1. CaRh₂O₆ (P3̄1m, trigonal): r2SCAN meta-GGA O-site Vzz -6.71 ×10²¹ V/m², ηQ(O) 0.77, magnitude of CQ(O) 4.15 MHz, highest O NQR frequency 1.14 MHz
2. TaRh₂Ga (I4/mmm, tetragonal): HSE06 hybrid DFT lowest zone-center optical phonon frequency (negative if imaginary) 125.1 1/cm
3. AlN (aluminum nitride): DFT (PBEsol) average volume per atom 10.5 Å³ per atom [experiment: volume 10.43 Å³/atom (diffraction)]
4. CaHf(AsO₄)₂ (I4̄m2, tetragonal), temp. 600 K: r2SCAN meta-GGA a-axis lattice thermal conductivity of a single 100 nm grain 2.8 W/(m·K), κL ∥ b (within one 100 nm grain) 2.8 W/(m·K), lattice thermal conductivity along the c axis within a single 100 nm grain 3.6 W/(m·K)
5. SrWO₄ (strontium tungstate) (C2/c, monoclinic), lutetium dopant on a strontium site (Lu_Sr), site fraction 1/4: HSE06 hybrid DFT (remark: doubtful: it includes the strain energy of another functional's geometry) substitution energy E_sub 0.85 eV
6. PaSbO₅ (C2/c, monoclinic): HSE06 hybrid DFT computed energy band gap 4.57 eV
7. Zr₄Zn₂In₅ (P2/m, monoclinic): r2SCAN meta-GGA real dielectric function ε1(633 nm) 4.9, imaginary part of the dielectric function at 633 nm 22
8. Ba₂YS₃ (C2/m, monoclinic): HSE06 hybrid DFT computed energy band gap 0.00 eV
9. ZrGeO₄(001) (I4₁/a)/CaTe(100) (Fm3̄m) stack: r2SCAN+rVV10 with HSE06 band edges valence band offset ΔEv (positive if lower in CaTe) -4.01 eV, conduction band offset ΔEc (positive if lower in CaTe) -0.21 eV
10. La₄IrPTe₂ (P2/m, monoclinic): r2SCAN+rVV10 La 5d partial density of states at the Fermi level per eV per La atom 1.07, La 4f partial density of states at the Fermi level per eV per La atom 0.092, Ir 5d partial density of states at the Fermi level per eV per Ir atom 0.19, P 3p partial density of states at the Fermi level per eV per P atom 0.12, Te 5s partial density of states at the Fermi level per eV per Te atom 0.010, Te 5p partial density of states at the Fermi level per eV per Te atom 0.089
11. anti-ThCr2Si2-type Gd₂BiO₂: r2SCAN meta-GGA shear modulus of elasticity 35 GPa, Young's modulus of elasticity 91 GPa
12. YbFePoO₆ (P3̄1c, trigonal): r2SCAN+U average Bader volume per Yb atom 12.7 Å3, average Bader volume per Fe atom 7.6 Å3, average Bader volume per Po atom 11.6 Å3, average Bader volume per O atom 13.9 Å3
13. AlPSb (Sb fraction 0.5625)/InAlAs (In fraction 0.375), strained to InP (001): HSE06 + spin-orbit coupling valence band offset ΔEv (positive if lower in In₀.₃₇₅Al₀.₆₂₅As) 0.251 eV, computed band gap Eg of AlP₀.₄₃₇₅Sb₀.₅₆₂₅ 1.367 eV, computed band gap Eg of In₀.₃₇₅Al₀.₆₂₅As 1.611 eV
14. Li₃IrF₇ (Cm, monoclinic): r2SCAN meta-GGA magnetisation μ0M 0.086 T
15. K₂SrSnCl₆ (R3, rhombohedral): HSE06 hybrid DFT computed Eg^dir 4.65 eV, computed band gap with SOC 4.56 eV, computed smallest same-k valence-to-conduction gap with SOC 4.56 eV
16. ZnP2 (Pna21), electrons: r2SCAN + spin-orbit coupling thermoelectric power (TEP) at 900 K with doping of 1e+18 per cubic centimetre -677 uV/K, thermoelectric power (TEP) at 900 K with doping of 1e+19 per cubic centimetre -479 uV/K, thermoelectric power (TEP) at 900 K with doping of 1e+20 per cubic centimetre -285 uV/K, thermoelectric power (TEP) at 900 K with doping of 1e+21 per cubic centimetre -110 uV/K